tetragonal YRhAu2 (P4/mmm) was studied in r²SCAN, where its real part of the dielectric function at 633 nm equals -3.0 and its imaginary part of the dielectric function at 633 nm equals 30.
orthorhombic SrHAsO4·H2O (Pbca) was studied in r²SCAN, where its effective hole mass along the crystallographic c axis equals 30 mₑ and its m_h* along a equals 41 mₑ.
Within PBEsol, hexagonal ScAg2Al3 (P6/mmm) (remark: without LO-TO splitting) is found to have a maximum zone-center phonon frequency (no LO-TO splitting) of 470 cm⁻¹.
trigonal Pb3Y2MoO9 (P-3m1) was studied in PBEsol, where its formation energy equals -2.15 eV/atom.
CaSc4O6 (C2/m) (spin-orbit: if heavy) was studied in phonons alone in r2SCAN, at 300 K, where its r2SCAN electron-phonon resistivity at 300 K, SOC-corrected where applicable equals 37.46 μΩ-cm and its electron MFP at 300 K (r²SCAN, incl. SOC correction if any) equals 4.3 nm.
Within r2SCAN+rVV10, Pt(100) [Fm-3m] on PtGeSe(010) [Pca21] is found to have a d_min (film–substrate) of 2.39 angstrom and an interfacial dipole energy of 0.591 eV.
Within HSE06, CuBe2GaTe4 (I-42m) is found to have an ε_∞ of 8.00, a refractive index (RI) of 2.83, a linear birefringence of 0.004, a normal-incidence reflectance below the band gap of 0.228 and an electronic dipole polarizability of 32.9 Å³ per formula unit.
KSb (P21/c) was studied in r2SCAN+rVV10, where its energy above hull (E_hull) equals 0.0 meV/atom, its cohesive energy equals 2.43 eV/atom, its density equals 3.56 g cm⁻³ and its SOC-corrected formation energy equals -0.570 eV/atom. Measurements on it find a density of 3.52 g/cm³ (X-ray) and a formation enthalpy of -83 kJ/mol (298 K, thermochemical tables).
Ba2RhAuGe (P4/nmm) was studied in HSE06, where its calculated electronic band gap equals 0.00 eV.
Within r²SCAN, Ba3Rh4In2 (C2/m) is found to have a mean Bader basin volume V_Bader of Ba of 28.1 Å^3, a mean Bader basin volume V_Bader of Rh of 25.4 Å^3 and a mean Bader basin volume V_Bader of In of 24.5 Å^3.
monoclinic SrSbAs (P21/m) was studied in r2SCAN+rVV10, where its orbital-resolved DOS at E_F for Sr 4d (eV⁻¹ per Sr atom) equals 0.005, its orbital-resolved DOS at E_F for Sb 5s (eV⁻¹ per Sb atom) equals 0.007, its orbital-resolved DOS at E_F for Sb 5p (eV⁻¹ per Sb atom) equals 0.032, its orbital-resolved DOS at E_F for As 4s (eV⁻¹ per As atom) equals 0.00 and its orbital-resolved DOS at E_F for As 4p (eV⁻¹ per As atom) equals 0.016.
BaSrLa4Cd2O10 (I422) was studied in PBEsol, where its lowest zone-center optical phonon frequency (negative if imaginary) equals -50.28 cm⁻¹, its mean electronic dielectric constant ε_∞ equals 4.944, its directionally averaged long-wavelength refractive index equals 2.223 and its optical birefringence (extraordinary minus ordinary) equals 0.016.